r²SCAN run on copper vanadium fluoride CuVF₆ (P-1) finished: formation energy = -2.67 eV atom⁻¹
r²SCAN run on intermetallic V₃PtBe₈ (P3m1) finished: formation energy = -0.39 eV atom⁻¹
r2SCAN+rVV10 run on Cu3Rh4Ge2 (P-3m1) finished: formation energy = -0.29 eV atom⁻¹
r²SCAN run on indium titanium nitride InTi₃N₃ (Pmmm) finished: formation energy = -1.64 eV atom⁻¹
r²SCAN run on Sr₃TiGe₂O₉ (P-3m1) finished: formation energy = -2.80 eV atom⁻¹
PET-MAD-S 1.6 (machine-learned potential) run on HgIn₄As₄Se (R3m) finished: formation energy = -0.36 eV atom⁻¹
MACE-MPA-0 (machine-learned potential) run on D019 WIr₃ finished: formation energy = -0.35 eV atom⁻¹
optB86b-vdW run on NaCl-type SrO finished: formation energy = -2.96 eV atom⁻¹; vs observed: formation enthalpy = -589.1 kJ/mol (298 K)
r2SCAN+rVV10 run on rock-salt YSb (Fm-3m) finished: formation energy = -1.41 eV atom⁻¹; vs observed: formation enthalpy = -249.3 kJ/mol (powder, high-temperature direct synthesis calorimetry)
vdW-DF-cx run on RbLiMgSe2 (I-4m2) finished: formation energy = -1.42 eV atom⁻¹
BEEF-vdW run on Hf₂TeSe (Imma) finished: formation energy = -0.81 eV atom⁻¹
GGA-PBEsol run on intermetallic Zr₃Co (Cmcm) finished: formation energy = -0.23 eV atom⁻¹
r²SCAN run on intermetallic PtZn₃ (I4/mmm) finished: formation energy = -0.44 eV atom⁻¹
PET-OMat-S (machine-learned potential) run on intermetallic Ba₂Ag₃In (Cm) finished: formation energy = -0.31 eV atom⁻¹
MS2 run on thorium silicide Th₃Si₂ (P4/mbm) finished: formation energy = -0.58 eV atom⁻¹; vs observed: formation enthalpy = -284.9 kJ/mol (tetragonal, 298 K)
TM run on BeCdGe2P4 (I-4) finished: formation energy = -0.11 eV atom⁻¹
r2SCAN+rVV10 run on C16H20Gd2O20S2 (P-1) finished: formation energy = -1.02 eV atom⁻¹
r²SCAN run on radium lead oxide Ra₂PbO₄ (I4/mmm) finished: formation energy = -2.12 eV atom⁻¹
PET-OMat-S (machine-learned potential) run on MgAl₂Se₂S₂ (P-4) finished: formation energy = -1.09 eV atom⁻¹
r2SCAN+U+rVV10 run on silver molybdenum chloride AgMoCl₄ (C2/c) finished: formation energy = -1.05 eV atom⁻¹
r²SCAN run on Hf3N (R-3c) finished: formation energy = -1.03 eV atom⁻¹
r²SCAN run on Rh3Pd2Pt3 (C2/m) finished: formation energy = 0.01 eV atom⁻¹
revPBE run on cesium silver fluoride Cs₂AgF₄ (Cmce) finished: formation energy = -2.01 eV atom⁻¹
r²SCAN run on Fe7Co4Ga (P-1) finished: formation energy = -0.14 eV atom⁻¹